Calculated properties

1. scheelite-type ScVO4 (I41/a), +0.75% biaxial strain in the (001) plane: vdW-DF2 V/N 11 Å³/atom [measured: unstrained ScVO4 (I41/amd): volume = 11.79 Å³/atom (296 K, diffraction)]
2. C13H9AuCl3N (P-1): r2SCAN+rVV10 V/N 12 Å³/atom
3. SrTeO3 (R-3): r2SCAN+rVV10 V/N 18 Å³/atom [measured: SrTeO3 (C2): volume = 17.89 Å³/atom (295 K, diffraction)]
4. HfPd6Ga (P4/mmm): r2SCAN V/N 15 Å³/atom
5. Mg2Hg2SSe3 (R3m), -0.75% uniaxial strain along [1-100]: r2SCAN V/N 27 Å³/atom
6. PdPt3Ag4 (C222): PBEsol V/N 16 Å³/atom
7. CoPd2Zn (P4mm): PBEsol V/N 13 Å³/atom
8. GdCuHg6Cd8Te8Se8 (Pm): r2SCAN+rVV10 V/N 31 Å³/atom
9. RbTl2LaI6 (R3): r2SCAN+rVV10 V/N 48 Å³/atom
10. AlH5C6OCl2 (P-1): r2SCAN+rVV10 V/N 13 Å³/atom [measured: volume = 12.94 Å³/atom (120 K, diffraction)]
11. HgZn3S3Te (R3m): r2SCAN V/N 23 Å³/atom
12. Na3SbSe3 (P213): r2SCAN+rVV10 V/N 25 Å³/atom
13. InAl4SbAs4 (Imm2), +0.5% biaxial strain in the (001) plane: TM V/N 25 Å³/atom
14. Bi4MnFe3O12 (P1): r2SCAN+U V/N 13 Å³/atom
15. C8H18As2O4 (C2/m): rVV10 V/N 10 Å³/atom
16. Rb6O(AsO4)Cl (F-43m): r2SCAN+rVV10 V/N 26 Å³/atom
17. C11H15NO2 (P21): r2SCAN+rVV10 V/N 8 Å³/atom
18. Zn4O3Se (I-42m): r2SCAN V/N 14 Å³/atom
19. Cs2AsP2 (C2/m): AM05 V/N 38 Å³/atom
20. Ge0.929Hf0.071O2 (P42/mnm), random alloy: r2SCAN V/N 10 Å³/atom
21. ZnSeO4 (I41/a): r2SCAN+rVV10 V/N 11 Å³/atom
22. HfZr2C2 (P3m1): PET-OMat-S (machine-learned potential) V/N 16 Å³/atom
23. bcc Sr: r2SCAN+rVV10 V/N 55 Å³/atom [measured: Sr (Fm-3m): volume = 56.32 Å³/atom (diffraction)]
24. Ba2Ge2AsP3 (C2), +1.6% uniaxial strain along [001]: vdW-DF-C09 V/N 26 Å³/atom